Calculated properties

crystal	space group	system	method	volume [A^3/atom]	experiment
hexagonal FeGe	-	-	MACE-MPA-0 (a learned potential that was trained on PBE), at its own relaxed structure and not DFT's	14.2	FeGe (P213): volume 12.89 Å³/atom (diffraction)
Ba2FeTeO6	C2/m	-	r2SCAN+U	14.3	-
ordered AgAlTe0.4375Se1.5S0.0625	C2	-	HSEsol	25.1	-
Ag3PS4	Pmn21	+0.5% biaxial strain parallel to (001)	CHGNet 0.3.0 (machine-learned potential)	22.3	unstrained Ag3PS4 (Pmn21): volume 21.32 Å³/atom (diffraction)